First-principles data

crystal  symmetry  method  mean atomic volume [Å³ per atom]  observed
Heusler ScCu2Ga  Fm-3m, cubic  r²SCAN  14.4  volume 14.59 Å³/atom (diffraction)
Cs2BeF4  P21/c  r²SCAN  20.4  -
ScHf3P4 (scandium hafnium phosphide)  P2/c, monoclinic  r²SCAN  18.0  -
α-RuP4  P2_1/c, monoclinic  r²SCAN  15.5  RuP4 (P-1): volume 15.44 Å³/atom (diffraction)